| Crystal | Symmetry | Case | Theory | Remark | Result | experiment |
|---|---|---|---|---|---|---|
| RhPd8Au2 | C2/m, monoclinic | - | r2SCAN+SOC | - | μ₀H_a 1.5 T; magnetic hardness parameter κ 1.63; theoretical maximum energy product 17 kJ/m³; net spin magnetization 0.29 T | - |
| Sb2O5 | C2/c, monoclinic | - | MS2 | - | lattice parameter a 12.725 Å; b-axis lattice constant 4.833 Å; lattice constant c 5.475 Å; β 103.65 degrees | a = 12.65, b = 4.78, c = 5.42 Å (powder, X-ray diffraction, on the paper's own axes) |
| MgSb2Se4 | C2/m, monoclinic | mobile electrons | r2SCAN+SOC | The undoped crystal's own electrons and holes change the coefficient by 10 μV/K or more up to 10¹⁸ per cm³ at 900 K, and the second set's often at heavier doping and lower temperature too. Those values hang on the gap, and on giving electrons and holes the same relaxation time. r2SCAN usually makes a gap too narrow. HSE06 gives these bands a gap of 1.21 eV | highest power factor normalised by the relaxation time at 300 K 4.4 ×10¹⁰ W/(m K² s); highest power factor normalised by the relaxation time at 600 K 13 ×10¹⁰ W/(m K² s); highest power factor normalised by the relaxation time at 900 K 24 ×10¹⁰ W/(m K² s) | - |
| NbNiCuIn | F-43m | - | r2SCAN meta-GGA | - | elastic constant C11 205 GPa; elastic constant C12 150 GPa; elastic constant C44 86.2 GPa | - |
| YAu2Sb | R3m | - | r2SCAN meta-GGA | - | volume-specific absorption cross-section σ_abs/V of a small sphere in H₂O (400–700 nm) 14 μm²/μm³; volume-specific absorption cross-section σ_abs/V of a small sphere in H₂O (700–1350 nm) 4.1 μm²/μm³ | - |
| LaI3(021) surface | Cmcm, orthorhombic | I-terminated, with La beneath, from the bulk band edges | HSE06 hybrid DFT | - | surface ionization energy 6.65 eV | - |
| ZnP4 | P41212, tetragonal | - | r2SCAN+SOC | The undoped crystal's own electrons and holes change the coefficient by 10 μV/K or more up to 10¹⁸ per cm³ at 900 K, and the second set's often at heavier doping and lower temperature too. Those values hang on the gap, and on giving electrons and holes the same relaxation time. r2SCAN usually makes a gap too narrow. HSE06 gives these bands a gap of 1.55 eV | undoped thermopower S at 600 K with relaxation time inversely proportional to the DOS -196 μV/K; undoped thermopower S at 900 K with relaxation time inversely proportional to the DOS -156 μV/K | - |
| CuVS3 | Pnma, orthorhombic | - | HSE06 hybrid DFT | - | theoretical min. direct gap 0.83 eV; theoretical SOC-corrected band gap 0.74 eV; theoretical direct gap Eg,dir with spin-orbit coupling included 0.82 eV | - |